Reported measurements

composition	unit cell volume (measured) [Å³]
ScCu (Pm-3m, Z = 1, diffraction)	34.52
BaTb2Te4 (Pnma, 28 atoms per cell, single crystal, 153 K, single-crystal X-ray diffraction)	986.2
Cu3P (P-3c1, Z = 6, diffraction)	308.9
YTiGe (P4/nmm, Z = 2, diffraction)	125.1
CdLu2S4 (spinel, Fd-3m, Z = 8)	1331
V5Si3 (hexagonal, P63/mcm, Z = 2, stabilized by carbon, boron or nitrogen)	212.2
K2SrNi(NO2)6 (J2_1 or related cubic structure, Fm-3, 88 atoms per cell)	1161
LuB4Ru4 (I41/acd, 72 atoms per cell, diffraction)	823.1